Within HSE06+D3, W₅B₂₁ in #176 is found to have a bulk modulus of 317 GPa.
Mn₂FeGe₅ in #118 was studied in r2SCAN, where its bulk modulus equals 85 GPa.
Within r2SCAN, Sc2Hf2Rh3 in R-3m is found to have a bulk modulus of 132 GPa.
Within r2SCAN+rVV10, lead cyanamide (PbCN₂) in #62 is found to have a bulk modulus of 42 GPa.
Within r2SCAN, BaTeO3 in R3c is found to have a bulk modulus of 40 GPa.
Na3GaSiO5 in Pna21 was studied in r2SCAN, where its bulk modulus equals 60 GPa.
TiV₃ in #129 was studied in r2SCAN, where its bulk modulus equals 123 GPa.
Within r2SCAN, La₂ScRhPd₂Sn₃ in #38 is found to have a bulk modulus of 96 GPa.
ZrTaNb₂ in #225 was studied in PBEsol, where its bulk modulus equals 161 GPa.
TiCuSn₂ in #129 was studied in r2SCAN, where its bulk modulus equals 99 GPa.
Within r2SCAN, Sr3Pd4In4 in I-43m is found to have a bulk modulus of 67 GPa.
Within r2SCAN+rVV10, (C₆H₁₀N₂)Cl₂ in #2 is found to have a bulk modulus of 22 GPa.
As measured, LaCl3 (P63/m) has a bulk modulus of 30.1 GPa. Within r2SCAN+rVV10, hexagonal lanthanum chloride in #176 is found to have a bulk modulus of 38 GPa.
When CdS (P63mc) is measured, the bulk modulus is 62 GPa. Within optB88-vdW, zinc-blende CdS in F-43m is found to have a bulk modulus of 56 GPa.
Within r2SCAN, ZrCuSn in #62 is found to have a bulk modulus of 122 GPa.
Ca₃C₃Cl₂ in #63 was studied in r2SCAN, where its bulk modulus equals 62 GPa.
Bi₃Mn₂SbSeS₇ in #8 was studied in r2SCAN+rVV10, where its bulk modulus equals 39 GPa.
Within PBEsol, ScZn₂ in #189 is found to have a bulk modulus of 89 GPa.
Within SevenNet-0 (machine-learned potential), Mo₄CrW₃Mn₄Al₄ in #215 (remark: not the ground state) is found to have a bulk modulus of 184 GPa.
Sc₂CI₂ in #164 was studied in r2SCAN+D3(BJ), where its bulk modulus equals 44 GPa.
Within r2SCAN, HfNiRuZn in #47 is found to have a bulk modulus of 186 GPa.
gamma-Nb4N3 in I4/mmm was studied in r2SCAN, where its bulk modulus equals 301 GPa.
Within r2SCAN+rVV10, orthorhombic zinc germanium nitride in #33 is found to have a bulk modulus of 190 GPa.
Within r2SCAN+rVV10, CuBi in #51 is found to have a bulk modulus of 48 GPa.